First-principles data

Formula & Space group & Method & Remark & Result & experiment \\
\hline
K2PdBr4 & P4/mmm & HSE06+D3 & - & volume 31.7 A^3/atom & volume 33.79 Å³/atom (diffraction) \\
CHf2N2V & P3m1, #156 & DFT (r2SCAN) & - & volume 10.9 A^3/atom & - \\
CsNaSnO3 & Cmcm & DFT (r2SCAN) & - & mass per unit volume 5.19 g/cm3; formation energy ΔEcp relative to the most competing phases 48 meV atom⁻¹; atomization energy per atom 4.05 eV/atom & - \\
Ga2Ni3Ta & P-3m1, #164 & DFT (r2SCAN) & - & ΔHf -0.32 eV/atom & - \\
Al3As2GaSb2 & P-4m2, #115 & PBE0@PBE & - & calculated E_gap 2.15 eV & - \\
Br6Cs2GaI & C2/c, #15 & hybrid DFT (HSE06) & - & calculated minimum vertical gap between the valence and conduction bands 3.61 eV & - \\
B4Co4Y & P42/nmc, #137 & DFT (r2SCAN) & - & mass per unit volume 7.06 g/cm3; formation energy ΔEcp relative to the most competing phases 17 meV atom⁻¹; density of states at the Fermi level 0.29 per eV per atom & - \\
BrCl2K & Pnma, #62 & r2SCAN+rVV10 & - & mass per unit volume 2.85 g/cm3; formation energy ΔEcp relative to the most competing phases -56 meV atom⁻¹; atomization energy per atom 2.53 eV/atom & - \\
ThPaSbTe & F-43m & r2SCAN+rVV10 & - & volume 27.6 A^3/atom & - \\
B2 AgMg & - & DFT-PBEsol & - & incompressibility 73 GPa & bulk modulus 66 GPa \\
cadmoselite (CdSe) & - & SCAN & - & volume 28.7 A^3/atom & volume 28.05 Å³/atom (diffraction) \\
L12 Pd3Pt & - & DFT-PBEsol & - & N(E) within ~0.4 eV of EF 1.577 states/eV per atom & - \\
EuO6TaTi & P312, #149 & DFT (r2SCAN) & - & mass per unit volume 6.86 g/cm3; formation energy ΔEcp relative to the most competing phases 38 meV atom⁻¹; atomization energy per atom 6.79 eV/atom & - \\
Mo4P5Pd & P63/mmc, #194 & PBEsol, Reuss's bound at 300 K & - & PBEsol Reuss bulk modulus KR at room temperature 209.2 GPa & - \\
perovskite CaCsH3 & Pm-3m, #221 & derived from G0W0 with the Bethe-Salpeter equation (from r2SCAN) & - & calculated absolute difference between the optical band gap and 5.2 eV 0.09 eV & - \\
BaO2Zn & P3121, #152 & DFT (r2SCAN) & - & hole effective mass in the heaviest direction 4.41 m₀; energy separation to the next band at the valence band maximum 0.08 eV; minimum interband spacing to the next-higher band over near-edge electron states 1.45 eV; minimum energy spacing between the highest and second-highest valence bands near the band edge 0.00 eV & - \\
BeCO3 & Pma2, #28 & r2SCAN0 & - & calculated E_gap 9.22 eV & - \\
Co2La3O14Sb3 & R-3m, #166 & r2SCAN+U & - & elastic shear modulus 82 GPa; elastic modulus (E) 212 GPa & - \\
Lu2Au & Pnma & r2SCAN, from the optical spectrum & - & intraband plasma frequency 2.27 eV & - \\
CuInPdZr & F-43m, #216 & DFT (r2SCAN) & - & total magnetic moment per atom 0.00 μB per atom & - \\
O4ScTa & I-4m2, #119 & MACE-MPA-0 (machine-learned potential) & - & incompressibility 165 GPa & - \\
Sr2NF & R-3m & DFT (r2SCAN) & - & total magnetic moment per atom 0.00 μB per atom & - \\
Cl6K2Pu & C2/m, #12 & r2SCAN+rVV10 & the magnetic order is undecided & site magnetic moment (max.) 3.85 Bohr magnetons; μ_0M_s 0.18 T; FM stabilisation energy against the most favourable competing order 0.0 meV per magnetic atom & - \\
O3-CoNaO2 & - & DFT-PBE & - & calculated E_gap 0.97 eV & - \\